Computed values

According to PBEsol, quasi-harmonic to first order, calcite LuBO3 (R-3c, rhombohedral) has an orientationally averaged linear TEC α at T = 300 K (GGA-PBEsol) of 3.5 ×10⁻⁶ K⁻¹, a PBEsol mean coefficient of linear thermal expansion (CLTE) between 300 and 1000 K of 4.6 ×10⁻⁶ K⁻¹, a GGA-PBEsol mean Grüneisen coefficient at 300 K of 0.63, a thermal pressure coefficient αK_T at 300 K (PBEsol) of 1.54 MPa/K, a PBEsol linear CTE along a at 300 K of -1 ×10⁻⁶ K⁻¹ and a CTE along b at 300 K (PBEsol) of -1 ×10⁻⁶ K⁻¹. In experiments on LuBO3 (R-3c), the linear thermal expansion coefficient is -0.33 10⁻⁶/K (in the basal plane, 293 K, high-temperature powder XRD).